Calculated properties

According to PET-OMat-S (machine-learned potential), LiMgHgSb in F-43m (remark: without LO-TO splitting) has a highest optical phonon frequency at Γ of 202 1/cm.
According to r2SCAN, In<sub>4</sub>GaBi in P4/mmm has an average net Bader charge per In atom of 0.09 e, an average net Bader charge per Ga atom of -0.12 e and an average net Bader charge per Bi atom of -0.24 e.
Experiment gives C6H6Cl2N2Pt (P21/c) a volume of 12.42 Å³/atom (293 K, diffraction). According to r2SCAN+rVV10, C<sub>6</sub>H<sub>6</sub>Cl<sub>2</sub>N<sub>2</sub>Pt in P2<sub>1</sub>/c has a V/N of 11.8 Å^3/atom.
According to r2SCAN+U, Cd<sub>2</sub>Mn<sub>3</sub>O<sub>8</sub> in C2/m has a G of 57 GPa and an E of 153 GPa.